Mg2Si (Fm-3m), -1.5% uniaxial strain along [001]
functional: DFT-PBE
remark: doubtful: so small a gap may close between the k-points
theoretical band gap: 0.1 eV
measured: unstrained Mg2Si (cubic, Fm-3m): band gap 0.77 eV

BaSrZr2O6 (Cmcm), +1.6% biaxial strain in the (001) plane, other dimensions held
functional: HSE06@PBE
theoretical band gap: 5.2 eV

MgGeN2 (R3m), +2.4% biaxial strain in the (0001) plane
functional: DFT-PBEsol
remark: doubtful: the gap is so narrow that the bands may be crossed or inverted
theoretical band gap: 0.0 eV
measured: MgGeN2 (Pna21): band gap 4.28 eV (film, optical transmittance)

zinc-blende Si₀.₅Ge₀.₅ (#216)
functional: GW (G₀W₀@PBE)
theoretical band gap: 1.0 eV
measured: Si0.5Ge0.5 (alloy, amorphous): optical gap 1.43 eV (film, hydrogenated a-Si,Ge:H, about 50 at.% Ge, magnetron sputtered, Tauc plot)